First-principles data

Ag<sub>3</sub>F<sub>9</sub>Ge (C2/c) by r²SCAN => mean Bader basin volume (Ag) 17.4 Å³, mean Bader basin volume (Ge) 5.5 Å³, mean Bader basin volume (F) 14.1 Å³
Al<sub>2</sub>Ba<sub>6</sub>O<sub>10</sub> (I4/m) by r²SCAN => density 5.46 g/cm³, energy above competing phases 54 meV/atom, cohesive energy 5.50 eV/atom
CrTaZn (R-3m) by HSE => computed band gap 0.00 eV
Zr4ZnIn (C2/m) by r²SCAN => electrons per atom (filled shells, In 5p) 2.5, band centre from the Fermi level (filled shells, In 5p) -2.17 eV
In<sub>2</sub>S<sub>3</sub> (Cmc2<sub>1</sub>) by r2SCAN+rVV10 and r2SCAN => largest longitudinal e 0.31 C/m², size of hydrostatic d 1.4 pC/N, largest thickness coupling k2 0.9 %, largest shear thickness coupling k2 3.5 %, largest clamped film e31f 0.47 C/m², largest harvesting figure 1.9 GPa
AlB2-type B<sub>2</sub>Ta (P6/mmm) by HSE => bulk modulus in HSE06 325 GPa, shear modulus in HSE06 216 GPa, Young's modulus in HSE06 530 GPa [measured: bulk modulus = 336.3 GPa (AlB2-type hexagonal, powder, equation of state from high-pressure X-ray diffraction), shear modulus = 228 GPa (powder), Young's modulus = 478 GPa (ceramic, 298 K, extrapolated to zero porosity)]
CaMg<sub>2</sub>Pd<sub>4</sub>Sc (R-3m) by r²SCAN => interband ε2 (0.5 eV) 119, interband ε2 (0.75 eV) 34, interband ε2 (1 eV) 12, interband ε2 (1.25 eV) 6.8, interband ε2 (1.5 eV) 4.8, interband ε2 (2 eV) 7.1
AgLi<sub>3</sub>Se<sub>2</sub> (Ibam) by r²SCAN => nearest neighbours (Ag–Se) 2.47 Å, nearest neighbours (Li–Se) 2.57 Å
In<sub>2</sub>Ir<sub>12</sub>Si<sub>7</sub> (P-6) by r²SCAN => unscreened plasma energy of free electrons 1.47 eV, least unscreened plasma energy over polarisations 1.40 eV, lowest plasmon 23.40 eV, sunlight absorbed by an opaque piece 45 %, daylight through a 10 nm film 22 %, width of hyperbolic range 0.00 eV
Br<sub>7</sub>CsCu<sub>4</sub>Pb (F-43m) by HSE => computed least direct gap 3.26 eV
NbS<sub>3</sub>-I by GW (G₀W₀@r2SCAN) => computed band gap 1.10 eV [measured: band gap = 1.0 eV (photoconduction edge)]
La2Pt6Sn (C2/m) by r²SCAN => computed band gap 0.00 eV
Cs<sub>3</sub>InO<sub>3</sub> (P2<sub>1</sub>/c) by an optimally tuned hybrid (PBE-based) => tuned share of exact exchange at short range 21.9 %, spread of the Wannier function that it's tuned on 1.72 Å²
Ag<sub>2</sub>In<sub>3</sub>Sr<sub>3</sub> (Cmcm) by r²SCAN => field gradient Vzz (Ag) 7.15 ×10²¹ V/m², field gradient's asymmetry (Ag) 0.22
Zr<sub>3</sub>Zn/a-HfO<sub>2</sub> by r²SCAN (remark: a learned potential made the glass) => work function of the parted electrode 3.395 eV, unrelaxed work of separation 3.330 J/m²
BiGe<sub>2</sub>InSe<sub>5</sub> (Cm) by HSE => volume 26.7 Å³ per atom